First-principles data

SrAl2 (P4/nmm, tetragonal) was studied in DFT (r2SCAN), where its mean atomic volume equals 26.3 A^3/atom.
Within DFT (r2SCAN), Co3Zn2Ge2 (R-3m, rhombohedral) is found to have a mean atomic volume of 12.6 A^3/atom.
Within DFT (r2SCAN), beta-AgI (P6_3mc, hexagonal) is found to have a mean atomic volume of 35.5 A^3/atom. Experimentally, it has a volume of 34.03 Å³/atom (diffraction).
Within DFT (LDA), ordered Ta0.5Nb1.5Se (P4mm, tetragonal) is found to have a mean atomic volume of 18.3 A^3/atom.